| crystal | symmetry | system | experimental value | method | remark | result |
|---|---|---|---|---|---|---|
| triclinic CH3F2NOS | No. 2 | under 1 GPa pressure | - | HSE06+BSE | - | lowest direct exciton binding energy 2.916 eV; optical gap (lowest bright exciton) 4.548 eV; n at 589 nm including e–h interaction 1.640 |
| tetragonal Ti8Zn intermetallic | No. 139 | (001) face, 5.9 Å thick layer | - | BEEF-vdW | - | DOS near EF (about ±0.2 eV) 1.568 states/eV per atom |
| Al3P2As | Imm2 | - | - | LDA | - | lowest optical-branch frequency at the BZ center (negative for an imaginary mode) 107.5 cm⁻¹ |
| orthorhombic YCuSnS3 (yttrium copper tin sulfide) | No. 63 | - | - | r2SCAN shifted to the HSE06 gap | - | long-wavelength index of refraction 2.98; optical dielectric constant 8.87; refractive index n (λ = 589 nm) 3.35; optical birefringence (λ → ∞) 0.199; optical anisotropy Δn (589 nm) 0.269; threshold energy for direct absorption of 1 per micrometer 2.44 eV |
| tetragonal Pd7AuSe2 (palladium gold selenide) | No. 139 | - | - | r2SCAN | - | R(450 nm) 56 %; R(550 nm) 58 %; R(633 nm) 59 %; R(650 nm) 58 % |
| B2 HfCo | Pm-3m | - | volume = 15.84 Å³/atom (diffraction) | r2SCAN | - | cell volume per atom 16 A^3/atom |
| YMg2Zn9 | R-3m | - | - | r2SCAN | - | ΔHf -0.2 eV atom⁻¹ |
| monoclinic Ca3Ce2ThN6 (calcium cerium thorium nitride) | No. 12 | - | - | r2SCAN | - | ΔHf -1.6 eV atom⁻¹ |
| Pt2CuZn | Pmmm | - | - | PBEsol | - | bulk modulus 214 GPa |
| trigonal Li2ThP2 (lithium thorium phosphide) | No. 164 | - | - | r2SCAN | - | E_hull 0.0 meV atom⁻¹; cohesive energy 4.40 eV atom⁻¹; ρ_calc 4.92 g/cm3; formation enthalpy with spin-orbit coupling -1.231 eV atom⁻¹ |
| trigonal LaZn2As2 (lanthanum zinc arsenide) | No. 164 | - | - | r2SCAN | - | mean interband ε″ (800–2500 nm) 9.4 |
| trigonal KPbIrH6 (potassium lead iridium hydride) | No. 156 | - | - | HSE06+BSE | - | optical gap (lowest bright exciton) 2.565 eV |
| tetragonal CsBrF | No. 139 | - | - | r2SCAN+rVV10 | - | bulk modulus 23 GPa |
| orthorhombic RuAl2 intermetallic | No. 63 | - | - | vdW-DF2 | - | cell volume per atom 15 A^3/atom |
| triclinic BaFe2P4O14 | No. 2 | temperature: 300 K | - | r2SCAN+U | - | median mean free path (MFP) of heat-conducting phonons 16 nm; median group velocity of heat-carrying phonons 2.7 km/s; median lifetime of the phonons responsible for heat conduction 6.3 ps |
| monoclinic CuNiO2 (copper nickel oxide) | No. 12 | - | - | r2SCAN+U | - | bulk modulus 175 GPa |
| tetragonal InGaBi2 intermetallic | No. 122 | - | - | RPBE | relaxed again to a volume 8% larger than its try's | ΔE_N (RPBE) 2.11 eV |
| Rh2O3(II)-type chromia | - | - | - | r2SCAN+U | - | EFG tensor eigenvalue Vzz for Cr 1.62 ×10²¹ V/m²; (Vxx − Vyy)/Vzz at the Cr site 0.85; absolute value of the nuclear quadrupole coupling constant of chromium 5.87 MHz; highest-frequency Cr NQR line 3.26 MHz |
| rhombohedral MnIn2HfO6 (manganese indium hafnium oxide) | No. 146 | - | - | r2SCAN+U | - | AFM–PM transition temperature TN 3.7 K; mean-field critical temperature 4.4 K; Curie–Weiss temperature -1.6 K; width of the magnon spectrum 0.53 meV; fastest spin-wave speed 0.23 km/s; minimum spin-wave velocity 0.19 km/s |
| monoclinic TlBaTaSe4 (thallium barium tantalum selenide) | No. 11 | - | - | r2SCAN+rVV10 | - | E_hull 13 meV atom⁻¹; cohesive energy 4.63 eV atom⁻¹; ρ_calc 6.15 g/cm3; formation enthalpy with spin-orbit coupling -1.217 eV atom⁻¹ |
| Rb2MgFeH6 | P-3m1 | neutral H vacancy, 60-atom cell | - | PBEsol | - | net magnetic moment of the simulation cell (spin only) 1 μ_B; maximum local spin moment 0.425 μ_B |
| trigonal CrYTeO6 | No. 163 | - | - | r2SCAN+U | - | percent change in lattice parameter a per 1% change in volume 0.23; percent expansion of the c axis for 1% volume expansion 0.54 |
| AcBeH5 | R-3c | - | - | r2SCAN | - | E_hull 0.0 meV atom⁻¹; cohesive energy 3.20 eV atom⁻¹; ρ_calc 5.81 g/cm3; formation enthalpy with spin-orbit coupling -0.478 eV atom⁻¹ |
| monoclinic AgCdAlTe3 (silver cadmium aluminum telluride) | No. 8 | - | - | r2SCAN | - | modulus of rigidity (G) 15 GPa; tensile modulus 42 GPa |
| orthorhombic Al4SnS7 (aluminum tin sulfide) | No. 31 | temperature: 600 K | - | r2SCAN | - | cutoff frequency for 50% of the phonon heat transport in 100 nm grains 45 cm⁻¹; cutoff frequency for 90% of the phonon heat transport in 100 nm grains 185 cm⁻¹ |
| La2PtGe6 | C2/m | - | - | r2SCAN | - | computed Eg^SOC 0.00 eV |
| orthorhombic LuAP (LuAlO3) | No. 74 | conduction-band electrons | - | HSE06 + spin-orbit coupling | - | S at carrier concentration 1e+18 cm⁻³ and T = 600 K -531 uV/K; S at carrier concentration 1e+19 cm⁻³ and T = 600 K -334 uV/K; S at carrier concentration 1e+20 cm⁻³ and T = 600 K -154 uV/K; S at carrier concentration 1e+21 cm⁻³ and T = 600 K -44 uV/K |
| scheelite-type lithium lutetium fluoride | - | - | - | r2SCAN | - | C33 183 GPa; C44 42.7 GPa; C66 22.3 GPa |
| Sr2CrReO6 | Fm-3m | - | - | r2SCAN+U | - | R(450 nm) 29 %; R(550 nm) 18 %; R(633 nm) 15 %; R(650 nm) 14 % |
| Sr2GaNbO6 | Fm-3m | - | - | PBE0 | - | net magnetization 0.0 Bohr magnetons per atom |
| orthorhombic ScIrZn intermetallic | No. 63 | - | - | r2SCAN | - | ⟨V_Bader⟩(Sc) 10.8 Å^3; ⟨V_Bader⟩(Ir) 25.5 Å^3; ⟨V_Bader⟩(Zn) 13.8 Å^3 |
| triclinic C13H16F3NO | No. 2 | - | - | r2SCAN+rVV10 | - | elastic stiffness C44 5.6 GPa; elastic stiffness C55 4.1 GPa; elastic stiffness C66 3.0 GPa; elastic stiffness C14 -0.9 GPa; elastic stiffness C15 -0.5 GPa; elastic stiffness C16 -0.4 GPa |